Q: What does HSE06 give for Al5H6C3(PO4)5 (space group P21)?
A: The net moment is 0.00 μB/atom.

Task: estimate the r2SCAN result for ScAuGa (space group P-6m2).
Answer: shear modulus 53.1 GPa, Young's modulus 137 GPa, Poisson ratio 0.29, density 9.42 g/cm³, hydrostatic bulk modulus 107 GPa and universal anisotropy index 0.23

Task: estimate the r2SCAN result for orthorhombic Ta3VMo8 intermetallic (space group Immm, No. 71).
Answer: colour CIELAB (L*) 80, colour CIELAB (a*) 1, colour CIELAB (b*) -1 and colour CIELAB (C*) 1

Q: What does r2SCAN give for a (001) slab of tetragonal cadmium zinc telluride (CdZnTe2) (space group I-42d, No. 122)?
A: The surface energy is 0.39 J/m2.

Q: What does r2SCAN give for orthorhombic Y-124 (space group Cmmm, No. 65)?
A: The reflectance (450 nm) is 22 %, the reflectance (550 nm) is 24 %, the reflectance (633 nm) is 30 % and the reflectance (650 nm) is 31 %.

Q: What does r2SCAN give for tetragonal cesium magnesium hydride (Cs3Mg2H7) (space group I4/mmm, No. 139)?
A: The distance to the next valence band is 0.19 eV.

Task: estimate the r2SCAN+D3(BJ) result for rhombohedral ZrTiSe2H2Br2 (space group R3m, No. 160) (-2.25% biaxial strain in the (0001) plane).
Answer: volume 17.2 Å³/atom

Task: estimate the r2SCAN result for rock-salt zirconium(IV) carbide.
Answer: volume 13.1 Å³/atom
Experiment gives it a volume of 12.98 Å³/atom (298 K, diffraction).

Task: estimate the r2SCAN+rVV10 with HSE06 band edges result for P21/m TiS3(001) on P42/mnm TiO2(100).
Answer: valence offset (film less substrate) 2.42 eV and conduction offset (film less substrate) 0.13 eV

Q: What does HSE06 give for SrRhO2 (space group Cmcm)?
A: The calculated band gap is 0.00 eV.

Task: estimate the r2SCAN+rVV10 with HSE06 band edges result for the Rb self-interstitial (Rb_i) in orthorhombic rubidium magnesium arsenide (Rb2Mg5As4) (space group Cmcm, No. 63) (in the growth that favours it most).
Answer: formation energy with Fermi level at valence band top (charge +1) 1.63 eV and formation energy with Fermi level at valence band top (charge 0) 3.71 eV

Q: What does r2SCAN give for a (101)-oriented tetragonal zinc titanium nitride surface (space group I-42d, No. 122) (top layer half a layer of N, then Zn)?
A: The filled surface states above valence top is 0.86 eV, the empty surface states below conduction bottom is 0.33 eV and the tensile surface stress averaged over directions is -1.0 N/m.

Task: estimate the r2SCAN+U result for rhombohedral zinc nickel iron oxide (ZnNiFe4O8) (space group R3m, No. 160).
Answer: bulk modulus 191 GPa

Task: estimate the r2SCAN result for monoclinic manganese chromium vanadium selenide (MnCrVSe4) (space group Cm, No. 8).
Answer: rms displacement at 298 K (Mn, a) 0.103 Å, rms displacement at 298 K (Mn, b) 0.104 Å, rms displacement at 298 K (Mn, c) 0.097 Å, rms displacement at 298 K (Cr, a) 0.084 Å, rms displacement at 298 K (Cr, b) 0.085 Å and rms displacement at 298 K (Cr, c) 0.091 Å

Task: estimate the r2SCAN result for Eu3Ag2 (space group P4/mbm).
Answer: energy of formation -0.25 eV/atom

Task: estimate the DD-RSH-CAM result for orthorhombic strontium aluminum gallium oxide (Sr4AlGa3O10) (space group Fmm2, No. 42).
Answer: calculated band gap 5.48 eV

Task: estimate the r2SCAN result for Mn as a dilute alloying solute in hexagonal SrCo2Al9 intermetallic (space group P6/mmm, No. 191) (remark: it replaces Co; with a chemical potential of -1.75 eV for the replaced atom).
Answer: heat of solution from its element -0.30 eV

Task: estimate the r2SCAN result for the (110) surface of Zr2PtSi2 (space group Immm).
Answer: work function 4.72 eV

Task: estimate the the RPA on formation and cohesion (on r2SCAN's orbitals) result for monoclinic sodium aluminum phosphide (NaAlP) (space group C2/m, No. 12).
Answer: formation energy by the RPA -0.63 eV per atom and cohesive energy by the RPA 3.15 eV per atom

Task: estimate the r2SCAN result for orthorhombic Ba6Zn5 intermetallic (space group Immm, No. 71).
Answer: net moment 0.04 μB/atom

Q: What does PBEsol+U+SOC give for rutile molybdenum(IV) oxide (space group P4_2/mnm, No. 136)?
A: The net moment is 0.66 μB/atom.

Q: What does r2SCAN give for cubic MgTiIrGa intermetallic (space group F-43m, No. 216) (at 600 K)?
A: The lattice thermal conductivity is 1.7 W/(m K), the isotopically pure lattice thermal conductivity is 1.7 W/(m K), the lattice thermal conductivity in 100 nm grains is 1.5 W/(m K), the lattice thermal diffusivity is 0.64 mm²/s, the isochoric heat capacity is 2.66 MJ/(m³ K) and the heat capacity weighted anharmonic linewidth percent of frequency is 6.0.

Q: What does r2SCAN+U give for monoclinic CaCrO(AsO4) (space group C2/c, No. 15)?
A: The electron density of states mass is 2.1 m_e, the effective density of conduction states at 300 K is 7.8e+19 per cm³, the distance to the next conduction band of its spin is 0.08 eV, the hole mass is 3.7 m_e, the hole density of states mass is 9.5 m_e and the effective density of valence states at 300 K is 7.4e+20 per cm³.

Task: estimate the r2SCAN+U result for CaV4O6 (space group P21/m).
Answer: volume 10.5 Å³/atom